Simulation summary

* La2MnZnC in P4/mmm: r2SCAN meta-GGA states at the Fermi level 0.73 per eV per atom
* Ba2InSbS5 in Cmc21: r2SCAN+rVV10 energy above hull 10 meV/atom, cohesive energy 4.28 eV/atom, density 4.63 g/cm³, formation energy with spin-orbit coupling -1.465 eV/atom
* TlAgMnBr4 in P21/m: r2SCAN+U+rVV10 distance to the next valence band of its spin 0.15 eV
* tetragonal Hf2ZrNi4Bi2Sb2 in I-42m: r2SCAN+SOC (remark: The undoped crystal's own electrons and holes change the coefficient by 10 μV/K or more up to 10¹⁸ per cm³ at 600 K and up to 10¹⁹ at 900 K, and the second set's often at heavier doping and lower temperature too. Those values, of which some even have their sign reversed, hang on the gap, and on giving electrons and holes the same relaxation time. HSE06 gives these bands a gap of 0.61 eV) undoped Seebeck coefficient (a, 300 K) 488 μV/K, undoped Seebeck coefficient (a, 600 K) 213 μV/K, undoped Seebeck coefficient (a, 900 K) 67 μV/K, undoped Seebeck coefficient (c, 300 K) -1126 μV/K, undoped Seebeck coefficient (c, 600 K) -621 μV/K, undoped Seebeck coefficient (c, 900 K) -399 μV/K
* Cu3AsS4 in I-42m: HSE03 (remark: doubtful) calculated band gap 0.96 eV [experiment: band gap 1.2 eV]
* rhombohedral Bi3SbTe6 in R-3m, Se incorporated on the Te sublattice, 3a (0, 0, 0), allowed μi giving the lowest defect ΔHf: r2SCAN+rVV10 with HSE06 band edges formation energy with Fermi level at valence band top (charge -2) 2.26 eV
* V2(SO4)3 in C2/c: HSE06 hybrid DFT calculated least direct gap 2.95 eV
* trigonal KPbSbBr6 in P-31c: r2SCAN+rVV10 mean electron mass 0.74 electron masses
* amorphous Ta62Ba15Zr13Ge10 oxide: r2SCAN meta-GGA (remark: a learned potential made the glass) static dielectric constant 17.502
* triclinic C14H15BrClN3O3 in P-1: r2SCAN+rVV10 electron density of states mass 7.1 m_e, effective density of conduction states at 300 K 4.8e+20 per cm³, distance to the next conduction band 0.36 eV, hole mass 4.4 m_e, hole density of states mass 5.6 m_e, effective density of valence states at 300 K 3.3e+20 per cm³
* orthorhombic LaCu6Al6 in Immm: r2SCAN meta-GGA interband ε2 (3 eV) 16, interband ε2 (5 eV) 8.4
* CaCO3 (0001)/BaAl2O4 (0001) junction: r2SCAN+rVV10 work of separation 1.63 J/m², shortest distance across 1.84 Å, interface dipole 0.31 eV
* orthorhombic ordered Hg0.25Cd0.75Se in Pmn2_1, Se monovacancy, Wyckoff site 2a, x = 0, y = 0.83, z = 0.13: HSE06 hybrid DFT (remark: further charges may be stable) transition level above valence band (+2/0) 0.87 eV, transition level below conduction band (+2/0) 0.27 eV
* tetragonal Sc5HfZn4 in P4/mmm: r2SCAN meta-GGA plasma frequency 3.29 eV, rms Fermi velocity 3.18 ×10⁵ m/s, resistivity times mean free path 15.7 ×10⁻¹⁶ Ω m², lowest plasma frequency 1.96 eV, highest plasma frequency 3.78 eV, resistivity times mean free path along best axis 12.2 ×10⁻¹⁶ Ω m²
* hexagonal CuCN in P6mm: GW (G0W0@r2SCAN) calculated smallest direct gap 2.129 eV
* trigonal Rb2PuCl6 in P-3m1: DFT (PBEsol) density 3.909 g/cm³, mean distance to the nearest neighbour 2.785 Å, lattice constant a 7.234 Å, lattice constant c 5.883 Å, mean distance from the Rb site to its 12 nearest neighbours 3.598 Å
* cubic YAuCu4 in F-43m: DFT (PBEsol) volume 14.4 Å³ per atom
* M'-LuTaO4 in P2/c, Hf incorporated on the Lu sublattice, 1 out of 4: r2SCAN meta-GGA (remark: doubtful: differences from other cells or methods may come from unequal k-meshes, smearings or other settings) largest spin moment on one atom 0.415 μB
* monoclinic Ag2CdSiSSe3 in Cm: HSE06 hybrid DFT calculated band gap 1.50 eV
* LaInWO6 in P-31c, holes: r2SCAN+SOC (remark: The holes are so heavy that they may hop rather than move in bands, which the calculation assumes) Seebeck coefficient at 900 K (doping 1e+18 per cm³) 886 μV/K, Seebeck coefficient at 900 K (doping 1e+19 per cm³) 688 μV/K, Seebeck coefficient at 900 K (doping 1e+20 per cm³) 490 μV/K, Seebeck coefficient at 900 K (doping 1e+21 per cm³) 293 μV/K
* rhombohedral CaHf4S8 in R-3m: r2SCAN meta-GGA reflectance (450 nm) 31 %, reflectance (550 nm) 19 %, reflectance (633 nm) 13 %, reflectance (650 nm) 12 %
* monoclinic Y2WCrC3 in Cm: r2SCAN meta-GGA elastic constant (C46) 16.8 GPa
* Pr6Fe13Zn in I4/mcm: r2SCAN meta-GGA states at the Fermi level 0.89 per eV per atom
* tetragonal Hf3W2NiCu3 in I4mm: r2SCAN meta-GGA energy of formation -0.18 eV per atom